First-principles data

With r²SCAN+U, we obtain for tetragonal CoCuBi$_4$O$_8$ [P$\bar{4}$] a density of 8.28 g/cm³ and an energy above competing phases of 66 meV/atom.
In experiments on InP (zincblende, F-43m), the Poisson's ratio is 0.369 (300 K, stress and strain within {111} plane; derived from measured elastic constants, ultrasonic wave velocity). In experiments on unstrained InP (F-43m), the shear modulus is 34 GPa and the Young's modulus is 89 GPa. With GGA-PBEsol, we obtain for zinc-blende InP [F-43m] (-2% uniaxial strain along [111]) a shear modulus (Hill average) of 32.24 GPa, a Young's modulus (Hill average) of 83.87 GPa, an energy relative to the unstrained cell of 3.531 meV/atom, a uniaxial stress, positive in tension of -2.163 GPa and a Poisson's ratio (Hill average) of 0.301.
With r2SCAN meta-GGA, we obtain for trigonal Si$_2$O$_7$B$_2$ [P$\bar{3}$] a net moment of 0.00 μB per atom.
Calculations on cubic Al$_2$IrLi [Fm$\bar{3}$m] (lattice parameters set to LiIrGa$_2$ values) with GGA-PBEsol yield a mean distance to the nearest neighbour of 2.605 Å and a mean distance from the Al site to its 8 nearest neighbours of 2.605 Å.
Calculations on orthorhombic MnI$_2$ [Pnma] with r²SCAN+U+rVV10 yield a largest altermagnetic splitting of 0.23 eV, a mean altermagnetic splitting of 0.016 eV and a lead of the best altermagnetic order over the best other of 1.2 meV per magnetic atom.
Measurements on unstrained AlP (F-43m) find a band gap of 2.5 eV (4 K, excitonic edge of the indirect gap). With GW (G0W0@PBE), we obtain for zinc-blende AlP (+2% uniaxial deformation along [111]) a computed band gap of 2.27 eV.
Calculations on cubic Rh$_2$LiP [Fm$\bar{3}$m] with r²SCAN, Reuss's bound at 300 K yield a Reuss bulk modulus at 300 K by r2SCAN of 193.5 GPa.
Calculations on rhombohedral FeLa$_2$LiO$_6$ [R$\bar{3}$] with r2SCAN meta-GGA yield a largest atomic moment of 2.37 μB, a magnetisation of 0.00 T and a lead of parallel spins over the best other order of -12 meV per magnetic atom.
With GLLB-SC, we obtain for trigonal BAlN$_2$ [P3m1] a mean electron mass of 0.48 electron masses.
With r2SCAN meta-GGA, we obtain for cubic SnRuY$_2$ [Fm$\bar{3}$m] a density of 7.10 g/cm³, a cohesive energy of 4.92 eV/atom and a states at Fermi level of 0.361 per eV per atom.
With PET-MAD, we obtain for the (11-21) surface of Dy3IrPt2Sn3 [P-62m] an adsorption energy of whole CH4 by a learned potential, which relaxed the structures of -0.31 eV and an energy of CH4's fragments side by side by a learned potential, which relaxed the structures of -0.32 eV.
With r2SCAN meta-GGA, we obtain for HfTa15O35 [P1] (wavelength: 633, thickness: 10) a redness a* of 30, a yellowness b* of 14, a chroma C* of 33, a share of sunlight that a flat surface absorbs of 57 %, a transmittance of daylight through a film 10 nm thick of 88 % and a width of the hyperbolic range of photon energy of 1.33 eV.
With r2SCAN meta-GGA, we obtain for tetragonal Au$_2$Pd$_5$Y [P4/mmm] a density of 12.59 g/cm³, a cohesive energy of 4.41 eV/atom and a states at Fermi level of 0.47 per eV per atom.
With DFT-LDA, we obtain for cubic GaAuLi$_2$ [F$\bar{4}$3m] a density of states within about 0.2 eV of the Fermi level of 0.287 states/eV per atom and a mean Fermi velocity of 10.57 10⁵ m/s.
Calculations on TiN (-3.6% uniaxial deformation along [110], cell otherwise fixed) with MEAM (force field) yield a lowest optical phonon at the zone centre (negative if imaginary) of 527.8 cm⁻¹.
With GGA-PBE, we obtain for NaClO4 [P3121] a net moment of 0.00 μB per atom.
Calculations on rhombohedral EuCaN [R3m] with r²SCAN+rVV10 yield a density of 4.75 g/cm³, an energy above competing phases of 10 meV/atom, a cohesive energy of 4.08 eV/atom and a states at Fermi level of 0.98 per eV per atom.
With r²SCAN+rVV10, we obtain for orthorhombic TiCu$_3$CsS$_4$ [C222$_1$] a net moment of 0.00 μB per atom.
Calculations on hcp Hf [P6$_3$/mmc] with rev-vdW-DF2 (remark: without LO-TO splitting) yield a top optical phonon of 79 cm⁻¹.
With HSE06 hybrid DFT, we obtain for orthorhombic Al$_2$GaAsSe$_3$ [Pmm2] a computed least direct gap of 2.19 eV.
With GGA-PBEsol, we obtain for cubic Mo$_2$WNb [Fm$\bar{3}$m] an energy of formation of -0.11 eV per atom.
Calculations on Cs2PtC2 [P-3m1] with r2SCAN meta-GGA yield a net moment of 0.00 μB per atom.
With HSE06, of the electrons alone, at long wavelengths, we obtain for Li3Lu(BO3)2 [P-3] a refractive index of 1.662 and a birefringence of 0.053.
Calculations on tetragonal CaSiB$_3$ [I4$_1$/amd] with r2SCAN meta-GGA yield a bulk modulus of 121 GPa.
With DFT-LDA, we obtain for cubic AuNa [Fd$\bar{3}$m] (lattice parameters set to NaIn values) a density of states within about 0.2 eV of the Fermi level of 0.334 states/eV per atom and a mean Fermi velocity of 7.040 10⁵ m/s.
With r²SCAN+rVV10, we obtain for trigonal ZrNaCsI$_6$ [P312] a net moment of 0.00 μB per atom.
With r²SCAN+rVV10, we obtain for monoclinic GdCI [C2/m] an energy of formation of -1.04 eV per atom.
In the lab, LuB2 (P6/mmm) shows a volume of 11.26 Å³/atom (diffraction). With PET-OMAD-S (machine-learned potential), we obtain for AlB2-type LuB$_2$ a volume of 10.9 Å³ per atom.
Calculations on tetragonal Zn$_2$Ca$_3$ [P4/mbm] with r²SCAN, for the best-conducting or the mean polarisation yield an energy of the lowest plasmon for the best-conducting or the mean polarisation of 10.42 eV.
With at 0 K, r²SCAN+rVV10, we obtain for Li2VSbO6 [R3] a largest clamped Pockels coefficient r of 21.94 pm/V, a clamped n³r in the best direction of 320.7 pm/V and a largest clamped n³r over the permittivity along the field of 9.14 pm/V.
As measured, unstrained Cu (Fm-3m) has a plasma energy of 9.3 eV (bulk, Drude parameter), a plasma energy of 8.8 eV (Drude fit to optical data) and a plasma energy of 8.8 eV (by fitting optical data). With r2SCAN meta-GGA, we obtain for Cu [Fm-3m] (+1% uniaxial strain along [111]) a density of states within about 0.2 eV of the Fermi level of 0.286 states/eV per atom, a mean Fermi velocity of 11.41 10⁵ m/s, a Drude plasma energy (mean over directions) of 9.243 eV, a Drude plasma energy (in the basal plane) of 9.251 eV, a Drude plasma energy (along c) of 9.225 eV and a resistivity times mean free path, ρλ (mean over directions) of 6.602 10⁻¹⁶ Ω m².
With r2SCAN meta-GGA, we obtain for hexagonal TlMgLa [P$\bar{6}$2m] an energy of formation of -0.48 eV per atom.